First-principles data

Crystal	Symmetry	System	experiment	Functional	Result
AlPO4	Fddd	compare: structure	AlPO4 (P3121): volume 12.89 Å³/atom (diffraction); AlPO4 (P3221): formation enthalpy -1734 kJ/mol (298.15 K, HF solution calorimetry of Juza et al.)	RPBE	RPBE equilibrium volume 21.86 Å^3/atom; formation energy computed using the RPBE functional -2.487 eV/atom
MgAl₂GeO₆	R3	-	-	r²SCAN	calculated density 4.55 g/cm^3; signed distance to the hull of all other phases (positive above) 35 meV atom⁻¹; cohesive energy per atom 5.78 eV/atom
LiZnNiF₆	Cmmm	-	-	r2SCAN+U	calculated density 4.24 g/cm^3
ScTiRh₂	Fm3̄m	-	-	r²SCAN	calculated density 7.94 g/cm^3; signed distance to the hull of all other phases (positive above) 46 meV atom⁻¹; cohesive energy per atom 5.80 eV/atom; electronic density of states at the Fermi level N(E_F) 0.92 per eV per atom
Fe₆ZnAs	Fm3̄m	-	-	r²SCAN	magnetic moment per atom 2.00 μB per atom
Li₂CaGeO₄	I4̄2m	(001) in-plane biaxial strain of +4.5%	unstrained Li2CaGeO4 (I-42m): a = 5.141, c = 6.595 Å	GGA-PBEsol	unit cell dimension a 5.350 angstrom; lattice parameter c 6.241 angstrom; calculated density 3.543 g/cm^3; ⟨d_NN⟩ 1.933 angstrom; shortest O–neighbor distance in the first coordination shell 1.782 angstrom; longest O–X distance (X = first-shell neighbor) 2.016 angstrom
CaO	P6₃/mmc	temperature: 300, bands: hse06, carriers: holes, doping: 19	-	strained cells' stresses (r2SCAN)	longitudinal modulus used as AMSET input 216 GPa
Pd3Bi	Pm-3m	-	-	r²SCAN	calculated density 12.70 g/cm^3; signed distance to the hull of all other phases (positive above) 32 meV atom⁻¹; cohesive energy per atom 3.85 eV/atom; electronic density of states at the Fermi level N(E_F) 0.98 per eV per atom
Pm₃AgSnS₇	P6₃	-	-	r²SCAN	largest squared coupling factor of the longitudinal thickness mode 21.3 %; maximum longitudinal piezoelectric stress coefficient 1.51 C/m²; maximum effective transverse piezoelectric coefficient e31,f 1.73 C/m²; highest thin-film figure of merit for energy harvesting (e31,f²/ε) 15.2 GPa; hydrostatic piezoelectric coefficient d_h 18.6 pC/N; maximum thickness-shear electromechanical coupling coefficient k² 25.0 %
AgCoS₂	R3̄m	-	-	r2SCAN+rVV10	calculated density 5.66 g/cm^3; signed distance to the hull of all other phases (positive above) -29 meV atom⁻¹; cohesive energy per atom 3.99 eV/atom
Ni2SbTe2	R3m	-	Ni2SbTe2 (P63/mmc): volume 20.75 Å³/atom (diffraction)	r2SCAN+rVV10	atomic volume 21.6 Å^3/atom
Ga2AlNAs2	I-4m2	+2% biaxial strain in the (001) plane, other dimensions held	-	GGA-PBEsol	⟨d_NN⟩ 2.278 angstrom; shortest Al–neighbor distance in the first coordination shell 2.428 angstrom; longest Al–X distance (X = first-shell neighbor) 2.428 angstrom
1T-VTe₂	P3̄m1	-	-	MS2	calculated electronic band gap 0.00 eV
VO₂F	Pna2₁	-	-	r2SCAN+rVV10	heat of formation -2.67 eV/atom
20 µm 4H-BP drift layer doped at 3.7×10¹⁵ cm⁻³	-	-	-	GGA-PBEsol	formation energy with respect to the binary compounds 2.0 meV atom⁻¹
face-centered cubic Hf	-	-	Hf (hcp, P63/mmc): bulk modulus 109 GPa (polycrystal, 298 K)	GGA-PBEsol	bulk elastic modulus 109 GPa
Ni₃Hf₂S₂	R3̄m	-	-	PET-OMat-S (machine-learned potential)	lowest optical phonon frequency at Γ (imaginary shown as negative) -44.87 cm^-1
ordered Rb₀.₅Li₀.₅Sn	Fd3̄m	-	-	GGA-PBE	calculated smallest valence-to-conduction band separation at the same k-point 0.81 eV
Ni₂IrSi	Imma	-	-	r²SCAN	calculated density 12.03 g/cm^3; cohesive energy per atom 5.69 eV/atom; electronic density of states at the Fermi level N(E_F) 0.538 per eV per atom
delafossite CuAlO₂	R3̄m	-	thermal conductivity 3.5 W/(m K) (delafossite, 298 K, bulk material)	GGA-PBEsol	lowest optical phonon frequency at Γ (imaginary shown as negative) 153.7 cm^-1; lattice thermal conductivity at 300 K, averaged over x, y and z 61.12 W/mK; in-plane (⊥ c) lattice thermal conductivity at 300 K 55.47 W/mK; Tr(κ_L)/3 at 300 K with zero isotopic mass variance 62.01 W/mK
RbGeCl₃	P2₁/m	-	optical gap 3.9 eV (powder, UV-visible absorption edge)	HSEsol	calculated electronic band gap 4.51 eV
MoBr3	Pmmn	-	MoBr3 (hexagonal, P63/mcm): density 4.89 g/cm³ (298 K)	r2SCAN+rVV10	calculated density 4.86 g/cm^3; cohesive energy per atom 3.38 eV/atom
ordered AlSe₀.₅S₀.₅	R3m	isolated sheet, 2-layer	-	DFT-LDA	energy of cleavage 0.15 J/m²
LiTaSi₂O₇	P2₁	-	-	DD-r2SCANH with spin-orbit coupling	calculated electronic band gap 7.97 eV